Computed values

Ga2PSb (space group P3m1)
functional: GGA-PBEsol
density of states within about 0.2 eV of the Fermi level: 0.057 states/eV per atom
shear modulus (Hill average): 36.49 GPa
Young's modulus (Hill average): 91.76 GPa
elastic constant C11: 113.8 GPa
elastic constant C12: 41.41 GPa
elastic constant C13: 28.16 GPa

MgPd₃ (space group Pm3̄m, cubic), lattice parameters set to LaPd₃ values
functional: GGA-PBE
density of states within about 0.2 eV of the Fermi level: 1.081 states/eV per atom
mean Fermi velocity: 2.740 10⁵ m/s

Ti3AlC (space group Pm-3m)
functional: optB88-vdW
density of states within about 0.2 eV of the Fermi level: 0.604 states/eV per atom

GeTa (space group P6₃/mmc, hexagonal)
functional: GGA-PBE
density of states within about 0.2 eV of the Fermi level: 0.880 states/eV per atom
mean Fermi velocity: 3.841 10⁵ m/s

AlCuPt₂ (space group P3m1, trigonal)
functional: r²SCAN
density of states within about 0.2 eV of the Fermi level: 0.342 states/eV per atom
mean Fermi velocity: 6.617 10⁵ m/s
shear modulus (Hill average): 72.80 GPa
Young's modulus (Hill average): 194.4 GPa
elastic constant C11: 313.2 GPa
elastic constant C12: 149.4 GPa

β-Sn (space group I4₁/amd, tetragonal), -1.6% isotropic strain within the (001) plane
functional: GGA-PBEsol
density of states within about 0.2 eV of the Fermi level: 0.450 states/eV per atom
mean Fermi velocity: 12.98 10⁵ m/s
Drude plasma energy (mean over directions): 9.122 eV
Drude plasma energy (in the basal plane): 9.390 eV
Drude plasma energy (along c): 8.562 eV
resistivity times mean free path, ρλ (mean over directions): 8.365 10⁻¹⁶ Ω m²

TiP-type AsZr, +1.2% isotropic strain within the (0001) plane
functional: GGA-PBEsol
density of states within about 0.2 eV of the Fermi level: 0.319 states/eV per atom
energy relative to the unstrained cell: 3.236 meV/atom
mean in-plane stress, positive in tension: 2.112 GPa

CrB-type BNi, +2% isotropic strain within the (001) plane
functional: rev-vdW-DF2
density of states within about 0.2 eV of the Fermi level: 0.308 states/eV per atom
mean Fermi velocity: 4.280 10⁵ m/s
energy relative to the unstrained cell: 8.264 meV/atom
mean in-plane stress, positive in tension: 8.142 GPa

RuPdSi2 (space group P4/mmm)
functional: GGA-PBEsol
density of states within about 0.2 eV of the Fermi level: 0.426 states/eV per atom
mean Fermi velocity: 5.284 10⁵ m/s
shear modulus (Hill average): 57.78 GPa
Young's modulus (Hill average): 159.3 GPa
elastic constant C11: 322.4 GPa
elastic constant C12: 157.7 GPa

CNNbTa (space group Pmm2, orthorhombic)
functional: WC
density of states within about 0.2 eV of the Fermi level: 0.540 states/eV per atom
mean Fermi velocity: 3.642 10⁵ m/s

LiInGe (space group F-43m), on the lattice of LiInSn
functional: r²SCAN
density of states within about 0.2 eV of the Fermi level: 0.063 states/eV per atom

CNTi₂ (space group P4/mmm, tetragonal), lattice parameters set to Zr₂CN values
functional: DFT-LDA
density of states within about 0.2 eV of the Fermi level: 0.420 states/eV per atom
mean Fermi velocity: 4.824 10⁵ m/s
shear modulus (Hill average): 94.22 GPa
Young's modulus (Hill average): 205.7 GPa
elastic constant C11: 244.0 GPa
elastic constant C12: -43.93 GPa
expt.: unstrained CNTi2 (alloy, Fm-3m): Young's modulus = 430 GPa (sound velocity)

C₂Ge₂Si₃Zr (space group R3m, rhombohedral), at 2.5 GPa
functional: GFN1-xTB (tight binding)
density of states within about 0.2 eV of the Fermi level: 0.588 states/eV per atom

Ba2CuSe3 (space group P-6), at 1.5 GPa
functional: GGA-PBEsol
remark: doubtful: the average over energy may be far from the value at the Fermi level itself, and can even change the other way
density of states within about 0.2 eV of the Fermi level: 0.931 states/eV per atom

hexagonal B₂Hf, at 10 GPa
functional: GGA-PBEsol
density of states within about 0.2 eV of the Fermi level: 0.098 states/eV per atom
shear modulus (Hill average): 278.6 GPa
Young's modulus (Hill average): 639.6 GPa
elastic constant C11: 686.6 GPa
elastic constant C12: 88.42 GPa
elastic constant C13: 161.3 GPa
expt.: B2Hf (AlB2 type, P6/mmm) at ambient pressure: Young's modulus = 500 GPa; B2Hf (P6/mmm) at ambient pressure: shear modulus = 228 GPa

AuLi₂Sn (space group F4̄3m, cubic), at 4 GPa
functional: DFT-LDA
density of states within about 0.2 eV of the Fermi level: 0.231 states/eV per atom
mean Fermi velocity: 11.11 10⁵ m/s